Band gap: calculated and measured

### rock-salt RbBr (Fm-3m)
| source | value | notes |
|---|---|---|
| measured | 7.51 eV | NaCl structure |
| measured | 7.7 eV | single crystal |
| measured | 7.4 eV | rocksalt |
| measured | 7.2 eV | - |
| HSE06 | 5.44 eV | calculated |
| LDA | 4.16 eV | calculated |
| GW (G₀W₀@PBE) | 6.78 eV | calculated |

### monoclinic NaSbS2
| source | value | notes |
|---|---|---|
| measured | 1.73 eV | optical gap, at room temperature, by diffuse reflectance, on a powder |
| HSE06 | 1.55 eV | calculated |
| LDA | 0.14 eV | calculated |
| PBE0 | 2.31 eV | calculated |

### YbCuAl (P-62m)
| source | value | notes |
|---|---|---|
| measured | 0 eV | a metal, no gap |
| r²SCAN | 0.00 eV | calculated |

### AgCd2GaS4 (Pmn21)
| source | value | notes |
|---|---|---|
| measured | 2.28 eV | single crystal, 297 K, optical absorption edge |
| PBE0 | 2.88 eV | calculated |
| HSE06 | 2.23 eV | calculated |
| PBE | 1.02 eV | calculated |

### ferroelectric SrBi2Nb2O9
| source | value | notes |
|---|---|---|
| measured | 3.43 eV | powder, UV-visible absorption edge |
| PBE | 2.59 eV | calculated |
| HSE06 | 3.64 eV | calculated |
| PBE0 | 4.52 eV | calculated |

### La2CuSbS5 (Ima2)
| source | value | notes |
|---|---|---|
| measured | 2.06 eV | - |
| r²SCAN | 1.76 eV | calculated |
| HSE06 | 2.39 eV | calculated |
| PBE | 1.44 eV | calculated |

### B20 RuGe (P213)
| source | value | notes |
|---|---|---|
| measured | 0.15 eV | B20 cubic, ceramic, electrical resistivity |
| GW (G₀W₀@HSE06) | 0.45 eV | calculated |
| r²SCAN | 0.18 eV | calculated |
| PBEsol | 0.14 eV | calculated |

### kamiokite (Fe2Mo3O8)
| source | value | notes |
|---|---|---|
| measured | 1.0 eV | optical gap, taken as a direct gap, at room temperature, from a Tauc plot of absorption, on a single crystal |
| measured | 1.08 eV | 300 K, ellipsometry |
| r²SCAN | 0.00 eV | calculated |
| PBEsol | 0.00 eV | calculated |
| LDA | 0.00 eV | calculated |

### BaTeO3 (P21/c)
| source | value | notes |
|---|---|---|
| measured | 4.2 eV | powder, diffuse reflectance |
| r²SCAN | 4.29 eV | calculated |
| HSE06 | 5.08 eV | calculated |
| r2SCAN+rVV10 | 4.22 eV | calculated |

### SrTa2O6 (Pnma)
| source | value | notes |
|---|---|---|
| measured | 4.4 eV | orthorhombic |
| LDA | 3.41 eV | calculated |
| PBE | 3.29 eV | calculated |
| GW (G₀W₀@r2SCAN) | 5.28 eV | calculated |

### delafossite CuFeO2 (R-3m)
| source | value | notes |
|---|---|---|
| measured | 1.5 eV | p-type |
| measured | 1.47 eV | optical gap, at an unstated temperature |
| measured | 1.15 eV | optical |
| r2SCANh | 1.57 eV | calculated |
| PBE | 0.22 eV | calculated |
| r²SCAN | 0.64 eV | calculated |

### Cs2CdSn3Se8 (P212121)
| source | value | notes |
|---|---|---|
| measured | 2.16 eV | orthorhombic |
| HSE06 | 2.33 eV | calculated |
| PBEsol | 1.04 eV | calculated |
| PBE0 | 3.00 eV | calculated |